{"compound": "CoNi₂Zn", "space_group": "P4/mmm, no. 123", "method": "PBEsol+DMFT", "γ [mJ/(mol K²)]": 69.40}
{"compound": "ZrTaRu2", "space_group": "Fm-3m", "method": "PBEsol+DMFT", "γ [mJ/(mol K²)]": 9.248}
{"compound": "ScNiGa₅", "space_group": "P4/mmm, no. 123", "method": "PBEsol+DMFT", "γ [mJ/(mol K²)]": 5.873}
{"compound": "Ti₅Mn₄Cu", "space_group": "P4/mmm, no. 123", "method": "PBEsol+DMFT", "γ [mJ/(mol K²)]": 29.88}
{"compound": "Hf₂TiO", "space_group": "Cc, no. 9", "system": "in the Hf₂ZrO lattice", "method": "PBEsol+DMFT", "γ [mJ/(mol K²)]": 3.676}
{"compound": "Ag2CuInS4", "space_group": "C2", "method": "PBEsol+DMFT", "γ [mJ/(mol K²)]": 17.160}
{"compound": "FeSn2", "space_group": "Fmmm", "method": "PBEsol+DMFT", "γ [mJ/(mol K²)]": 47.58}
{"compound": "HfZrPd₂", "space_group": "Pmmm, no. 47", "method": "PBEsol+DMFT", "γ [mJ/(mol K²)]": 8.340}
{"compound": "T′-La2CuO4", "space_group": "I4/mmm", "method": "PBEsol+DMFT", "γ [mJ/(mol K²)]": 2.681}
{"compound": "gamma′-AlCo₃", "system": "biaxially strained by -1.5% in the (001) plane", "method": "PBEsol+DMFT", "γ [mJ/(mol K²)]": 39.644}
{"compound": "CoCu₅", "space_group": "Pm, no. 6", "method": "PBEsol+DMFT", "γ [mJ/(mol K²)]": 32.220}
{"compound": "Mn3Si", "space_group": "Pm-3n", "system": "at 6 GPa", "measured": "Mn3Si (Fm-3m): Sommerfeld coefficient = 68.8 mJ/(mol K²) (roughly, at low temperatures, from the heat capacity, on a polycrystal)", "method": "PBEsol+DMFT", "γ [mJ/(mol K²)]": 31.044}
{"compound": "RuCo₂Al₃", "space_group": "P4/mmm, no. 123", "method": "PBEsol+DMFT", "γ [mJ/(mol K²)]": 6.072}
{"compound": "ScFe₂Ga₄", "space_group": "I4/mmm, no. 139", "system": "at 2 GPa", "method": "PBEsol+DMFT", "γ [mJ/(mol K²)]": 96.81}
{"compound": "NiAl", "space_group": "P6/mmm, no. 191", "method": "PBEsol+DMFT", "γ [mJ/(mol K²)]": 1.980}
{"compound": "C15 ZrFe₂", "space_group": "Fd-3m, no. 227", "method": "PBEsol+DMFT", "γ [mJ/(mol K²)]": 27.153}